Simulation summary

- Sr2Y2P3H (R-3m, rhombohedral): HSE06 net spin moment 0.00 μB per atom
- 1T-tin diselenide, two-dimensional crystal, 3L: PET-MAD-S 1.6+D3(BJ) (machine-learned potential) cleavage energy Ecl 0.31 J/m^2
- AlBNP (P3m1, trigonal), biaxial ε∥ = +2.4%, (0001) plane: PET-MAD-S 1.6 (machine-learned potential) Tr(κL)/3 at 300 K 139.7 W m-1 K-1, in-plane (⊥ c) lattice thermal conductivity at 300 K 157.6 W m-1 K-1, κL along the c axis at 300 K 103.9 W m-1 K-1, lattice thermal conductivity (κxx + κyy + κzz)/3 at 300 K with one isotope per element 142.6 W m-1 K-1
- MgPd6SnB (P42/mmc, tetragonal): r2SCAN calculated density 9.82 g/cm^3, energy above the lowest-energy combination of other phases -6 meV atom⁻¹, cohesive energy per atom 4.50 eV atom⁻¹, electronic DOS g(EF) 0.36 per eV per atom
- NiFe2TiO6 (R3, rhombohedral): r²SCAN+U maximum magnetic moment on an individual atom 3.95 μ_B, magnetisation μ0M 0.92 T, energy of the lowest non-ferromagnetic order relative to the ferromagnetic state -63 meV per magnetic atom
- LiBiS2 (P3m1, trigonal): PBE net spin moment 0.00 μB per atom
- NaBiTi2O6 (I4mm): r²SCAN+rVV10 net spin moment 0.00 μB per atom
- InAlO3 (R3m, rhombohedral): MACE-MPA-0 (machine-learned potential) lowest Γ-point phonon frequency excluding acoustic modes (imaginary reported as negative) 175.8 cm⁻¹
- RuPdAs4 (Fdd2, orthorhombic): PBEsol cell volume per atom 17.5 Å³ per atom
- NiF3 (nickel trifluoride) (C2/c, monoclinic): r²SCAN+U transport spin polarization for the optimal current direction 0.0 %, largest altermagnetic band splitting 0.00 eV, avg. altermagnetic splitting ΔE_avg 0.000 eV, energy by which the lowest altermagnetic ordering is favored over its best non-AM competitor -433.3 meV per magnetic atom
- Cs3Mo3Se4 (P63/m, hexagonal): r2SCAN cell volume per atom 38.1 Å³ per atom
- Ba2Cu2PdO5 (Cmmm, orthorhombic): r2SCAN cell volume per atom 15.6 Å³ per atom
- CoNbCl6 (R3): r²SCAN+U formation energy -1.32 eV atom⁻¹
- zavaritskite (BiOF) (P4/nmm): r²SCAN+D4 calculated density 9.40 g/cm^3, energy above the lowest-energy combination of other phases -28 meV atom⁻¹ [experimental value: density = 9.1 g/cm³ (E0_1 type)]
- fluorite cadmium fluoride, pressurized to 10 GPa: PBE+SOC calculated direct band gap 3.650 eV [experimental value: CdF2 (Fm-3m) at ambient pressure: smallest direct gap = 8.7 eV]
- KBeF3 (potassium trifluoroberyllate) (Pnma, orthorhombic): r²SCAN+rVV10 net spin moment 0.00 μB per atom
- ordered W0.5Mo0.5SeTe (Pmn21, orthorhombic), two-dimensional crystal, 3L: r²SCAN+D3(BJ) cleavage energy Ecl 0.47 J/m^2
- face-centered cubic titanium, pressurized to 8 GPa: r2SCAN room-temperature resistivity 34.1 micro-ohm cm [experimental value: Ti (P63/mmc) at ambient pressure: resistivity = 39 μΩ cm (polycrystal, 273 K, handbook value)]
- TlCrS2 (R3m): r2SCAN B0 64 GPa
- CsYMo2O8 (P2/c, monoclinic): HSE06 net spin moment 0.00 μB per atom
- NaTi2O4 (Fd-3m, cubic): r2SCAN maximum magnetic moment on an individual atom 0.26 μ_B, magnetisation μ0M 0.11 T, abs(P(EF)) 25 %, energy of the lowest non-ferromagnetic order relative to the ferromagnetic state 4 meV per magnetic atom
- Hg3TaF6 (P-31m, trigonal): rev-vdW-DF2 net spin moment 0.00 μB per atom
- PtAu7In2 (Amm2, orthorhombic), spin-paired calculation: r2SCAN shear modulus μ 22 GPa, Young's modulus 62 GPa
- chalcopyrite NaPN2 (I-42d): PBEsol calculated density 3.136 g/cm^3, nearest-neighbor distance averaged over all atoms 1.835 Å, lattice parameter along the a axis 4.973 Å, unit cell dimension c 7.018 Å, average of the 4 shortest interatomic distances from the Na site 2.402 Å [experimental value: a = 4.972, c = 6.976 Å (diffraction)]